Computed values

crystal; space group; case; lab value; theory; result
Ca3Sr3As4P2; P-62m; -; -; HSEsol; calculated Eg^dir 1.441 eV
galenobismutite (PbBi2S4); -; -; volume = 25.19 Å³/atom (diffraction); OFR2; volume 24.6 Å3/atom
orthorhombic KSrI3; Cmcm; 8 GPa; -; HSE06 hybrid DFT; calculated VBM–CBM gap 4.25 eV
monoclinic LuBrI2; P21/m; +1.5% biaxial strain in (010), no Poisson relaxation; -; r2SCAN+D3(BJ); lowest zone-center optical phonon frequency (negative if imaginary) 26.73 1/cm